First-principles data

Mg$_6$Pt$_2$Au (P-3m1, #164) was studied in DFT (r2SCAN), where its cell volume per atom equals 18.0 Å^3/atom.

Sc2GeTe (R3m) was studied in PET-OMat-S (machine-learned potential), where its cell volume per atom equals 23.8 Å^3/atom.

SrCu$_2$In (R-3m, #166) was studied in DFT (r2SCAN), where its cell volume per atom equals 23.2 Å^3/atom.

SrMgZnGa$_2$ (I-4m2, #119) (under 2 GPa) was studied in PET-OMat-S (machine-learned potential), where its cell volume per atom equals 21.6 Å^3/atom.

LiO$_8$ (C2, #5) (under biaxial strain of -1.6% in the (001) plane) was studied in PET-OMAD-S (machine-learned potential), where its cell volume per atom equals 10.4 Å^3/atom.

Within DFT (PBEsol), Zr$_3$Rh$_4$Ni (P4/mmm, #123) is found to have a cell volume per atom of 15.9 Å^3/atom.

boron monophosphide (P6$_3$/mmc, #194) (under biaxial strain of +0.75% in the (0001) plane) was studied in GFN1-xTB (tight binding), where its cell volume per atom equals 17.2 Å^3/atom. When unstrained BP (F-43m) is measured, the volume is 11.68 Å³/atom (diffraction).

Ag$_2$MgO$_2$ (P4$_1$2$_1$2, #92) was studied in DFT (r2SCAN), where its cell volume per atom equals 14.3 Å^3/atom.

Ge2TeSe6 (P-31m) was studied in rev-vdW-DF2, where its cell volume per atom equals 24.9 Å^3/atom.

Within DFT (r2SCAN), K5NpO4(O2)2 (I-4) is found to have a cell volume per atom of 16.5 Å^3/atom.

Within DFT (r2SCAN), a random substitutional alloy of Zn$_{0.25}$Mg$_{0.75}$TiO$_3$ (R-3, #148) is found to have a cell volume per atom of 10.2 Å^3/atom.

Within r2SCAN+U, NiMn$_4$O$_8$ (C2/m, #12) is found to have a cell volume per atom of 10.9 Å^3/atom.

TaMoN (P4/nmm, #129) was studied in PET-OMat-S (machine-learned potential), where its cell volume per atom equals 12.5 Å^3/atom. When it is measured, the volume is 12.34 Å³/atom (diffraction).

Within DFT (r2SCAN), Sc$_5$MgOs$_4$ (R-3m, #166) is found to have a cell volume per atom of 17.2 Å^3/atom.

Cr$_3$MnRh$_4$ (I4/mmm, #139) was studied in DFT (r2SCAN), where its cell volume per atom equals 13.6 Å^3/atom.

O3-type sodium thiochromite was studied in DFT (r2SCAN), where its cell volume per atom equals 17.9 Å^3/atom. Measurements on NaCrS2 (R-3m) find a volume of 17.77 Å³/atom (300 K, diffraction).

Si$_2$CGe (Cm, #8) was studied in PET-OMat-S (machine-learned potential), where its cell volume per atom equals 15.4 Å^3/atom.

Sc$_4$RuCu (P4/mmm, #123) was studied in DFT (r2SCAN), where its cell volume per atom equals 20.0 Å^3/atom.

Within hybrid DFT (HSE06), YCuAl4Ge2 (R-3m) is found to have a cell volume per atom of 18.8 Å^3/atom.

Within r2SCAN+rVV10, NaTlPb$_2$Cl$_8$ (P2/m, #10) is found to have a cell volume per atom of 28.9 Å^3/atom.

Co$_2$Ni$_3$Si$_{10}$ (Immm, #71) (under biaxial strain of -1.2% in the (001) plane) was studied in DFT (PBEsol), where its cell volume per atom equals 12.5 Å^3/atom.

KYGe$_2$Cl$_8$ (P-1, #2) was studied in r2SCAN+rVV10, where its cell volume per atom equals 28.9 Å^3/atom.

Within r2SCAN+rVV10, RbLiTeI$_6$ (P312, #149) is found to have a cell volume per atom of 43.4 Å^3/atom.

Within DFT (r2SCAN), KIn4 (I4/mmm) is found to have a cell volume per atom of 29.9 Å^3/atom.

LaBiO$_4$ (C2/c, #15) was studied in MACE-MPA-0+D3(BJ) (machine-learned potential), where its cell volume per atom equals 14.9 Å^3/atom.

SrHfTeO$_6$ (P312, #149) was studied in hybrid DFT (HSE06), where its cell volume per atom equals 14.7 Å^3/atom.

Within DFT (PBEsol), Sr$_2$Ca$_2$P$_2$Se (I4/mmm, #139) (under 1 GPa) is found to have a cell volume per atom of 29.6 Å^3/atom.

Within DFT (r2SCAN), ZrCu$_2$Zn$_3$ (P6/mmm, #191) is found to have a cell volume per atom of 14.5 Å^3/atom.

Cd2Sn2PSb3 (C2) was studied in DFT (PBEsol), where its cell volume per atom equals 31.7 Å^3/atom.

IrCo3Pt (R3m) was studied in DFT (PBEsol), where its cell volume per atom equals 12.4 Å^3/atom.

Within r2SCAN+U, Sr2NiTeO6 (I4/m) is found to have a cell volume per atom of 12.4 Å^3/atom. Measurements on Sr2NiTeO6 (C2/m) find a volume of 12.33 Å³/atom (diffraction).

C$_{18}$H$_{12}$N$_2$O$_2$ (P-1, #2) was studied in r2SCAN+D3(BJ), where its cell volume per atom equals 9.4 Å^3/atom. Experimentally, it has a volume of 9.83 Å³/atom (diffraction).